Calculated properties

Q: What does BEEF-vdW give for rock-salt lanthanum nitride?
A: The longitudinal elastic wave velocity is 5.56 km s⁻¹, the S-wave velocity VS is 3.12 km s⁻¹ and the θD is 388 K.
In the lab, LaN (Fm-3m) shows a Debye temperature of 300 K (calorimetric).

Task: estimate the rVV10 result for huntite-type YAB.
Answer: longitudinal elastic wave velocity 9.17 km s⁻¹, S-wave velocity VS 4.91 km s⁻¹ and θD 767 K
In the lab, YAl3(BO3)4 (R32) shows a Debye temperature of 820 K (calorimetric, approximate, from specific heat at 1.5-25 K).

Task: estimate the optB88-vdW result for tetragonal zinc phosphide.
Answer: longitudinal elastic wave velocity 4.78 km s⁻¹, S-wave velocity VS 2.56 km s⁻¹ and θD 317 K
When it is measured, the longitudinal speed of sound is 5181 m/s (polycrystal, ultrasonic), the transverse speed of sound is 2501 m/s, or 2.501 km/s (polycrystal, ultrasonic) and the Debye temperature is 369 K (tetragonal, 160 K).

Q: What does optB86b-vdW give for A15 niobium-tin?
A: The longitudinal elastic wave velocity is 4.93 km s⁻¹, the S-wave velocity VS is 1.94 km s⁻¹ and the θD is 247 K.
In experiments on it, the Debye temperature is 234 K (A15).

Q: What does revTPSS give for C15 HfZn2 [Fd-3m]?
A: The longitudinal elastic wave velocity is 4.53 km s⁻¹, the S-wave velocity VS is 2.55 km s⁻¹ and the θD is 337 K.
When it is measured, the Debye temperature is 289 K (calorimetric, low-temperature thermal measurement).